DFT results

orthorhombic La$_{2}$Pd$_{3}$Cu$_{2}$ (Cmcm, No. 63) was studied in r²SCAN, where its enthalpy of formation equals -0.58 eV/atom.
monoclinic Na$_{2}$InNpSe$_{4}$ (P2/m, No. 10) was studied in r²SCAN+rVV10, where its enthalpy of formation equals -1.34 eV/atom.
rhombohedral Cs$_{2}$TmZn$_{3}$F$_{12}$ (R$\bar{3}$m, No. 166) was studied in r²SCAN, where its enthalpy of formation equals -3.02 eV/atom.
tetragonal SrMn$_{2}$P$_{4}$ (I4/mmm, No. 139) was studied in r²SCAN, where its enthalpy of formation equals -0.61 eV/atom.
Within r²SCAN, orthorhombic Sc$_{7}$In$_{3}$ (Immm, No. 71) is found to have an enthalpy of formation of -0.42 eV/atom.
monoclinic C$_{2}$H$_{6}$O$_{6}$P$_{2}$Pu (P2$_{1}$/c, No. 14) was studied in r²SCAN+rVV10, where its enthalpy of formation equals -1.56 eV/atom.
Within r²SCAN, Ba2Au5In3 (Ibam) is found to have an enthalpy of formation of -0.63 eV/atom.
tetragonal In$_{2}$NpO$_{6}$ (P4$_{2}$/mnm, No. 136) was studied in r²SCAN+U, where its enthalpy of formation equals -2.33 eV/atom.
Within r²SCAN, trigonal Ag$_{2}$Ga$_{7}$ (P$\bar{3}$1m, No. 162) is found to have an enthalpy of formation of 0.10 eV/atom.
ZrRhGa (P63/mmc) was studied in r²SCAN+SOC, where its enthalpy of formation equals -0.83 eV/atom.
monoclinic MnFeBr$_{4}$ (C2/m, No. 12) was studied in r²SCAN+U+rVV10, where its enthalpy of formation equals -1.05 eV/atom.
Within r²SCAN, monoclinic Li$_{6}$Mg$_{3}$Hf$_{2}$Zr$_{4}$N$_{12}$ (C2/m, No. 12) is found to have an enthalpy of formation of -1.45 eV/atom.
cubic MgZn$_{4}$Al (F$\bar{4}$3m, No. 216) was studied in r²SCAN, where its enthalpy of formation equals 0.00 eV/atom.
Within r²SCAN, cubic YSc$_{3}$O$_{6}$ (Ia$\bar{3}$, No. 206) is found to have an enthalpy of formation of -3.83 eV/atom.
Within SCAN+rVV10, tetragonal Mg$_{2}$HfZrRh$_{4}$ (P4/mmm, No. 123) (remark: doubtful: it includes the strain energy of another functional's geometry) is found to have an enthalpy of formation of -0.96 eV/atom.
Within HSE, Ti4C2GeSn (P-6m2) (remark: doubtful: it includes the strain energy of another functional's geometry) is found to have an enthalpy of formation of -0.89 eV/atom.
Sc₄TaPN₄ (Immm) was studied in vdW-DF2, where its enthalpy of formation equals -1.58 eV/atom.
Within r²SCAN, MoPtCu (P-6m2) is found to have an enthalpy of formation of -0.13 eV/atom.
Within r²SCAN, rhombohedral Sc$_{3}$Ni$_{8}$Pt (R3m, No. 160) is found to have an enthalpy of formation of -0.49 eV/atom.
HfNi4Al3 (P4/mmm) was studied in GGA-PBEsol, where its enthalpy of formation equals -0.61 eV/atom.
tetragonal platinum(II) sulfide (PtS) (P4$_{2}$/mmc, No. 131) was studied in r²SCAN, where its enthalpy of formation equals -0.55 eV/atom. In the lab, it shows a formation enthalpy of -81 kJ/mol (298 K, thermochemical tables).
Within r²SCAN+rVV10, 2H-molybdenum diselenide (P6$_{3}$/mmc, No. 194) is found to have an enthalpy of formation of -0.75 eV/atom. When MoSe2 (P63/mmc) is measured, the formation enthalpy is -234.2 kJ/mol (powder, 298.15 K, fluorine-combustion calorimetry).
Within r²SCAN, Ni2CrSe4 (Imma) is found to have an enthalpy of formation of -0.51 eV/atom.
Within r²SCAN, monoclinic Mg$_{2}$Pt$_{4}$Zn$_{3}$ (C2/m, No. 12) is found to have an enthalpy of formation of -0.67 eV/atom.
rhombohedral TlBS$_{2}$ (R$\bar{3}$c, No. 167) was studied in r²SCAN+rVV10, where its enthalpy of formation equals -0.53 eV/atom.
Within r²SCAN, orthorhombic ScCr$_{6}$Ge$_{6}$ (Amm2, No. 38) is found to have an enthalpy of formation of -0.17 eV/atom.
Sc3Mg2B4F (P3m1) (no spin) was studied in r²SCAN, where its enthalpy of formation equals -1.07 eV/atom.
trigonal SrCaPd$_{2}$P$_{2}$ (P$\bar{3}$m1, No. 164) was studied in r²SCAN, where its enthalpy of formation equals -1.12 eV/atom.
Within r²SCAN+rVV10, Mg4CdTe5 (P3m1) is found to have an enthalpy of formation of -0.93 eV/atom.
trigonal Mg$_{2}$ScPd$_{2}$ (P$\bar{3}$m1, No. 164) was studied in TM (remark: doubtful: it includes the strain energy of another functional's geometry), where its enthalpy of formation equals -0.49 eV/atom.
Ba5LaO6 (C2/m) was studied in r²SCAN, where its enthalpy of formation equals -2.83 eV/atom.
RaNb2O6 (P21/c) was studied in r²SCAN, where its enthalpy of formation equals -3.08 eV/atom.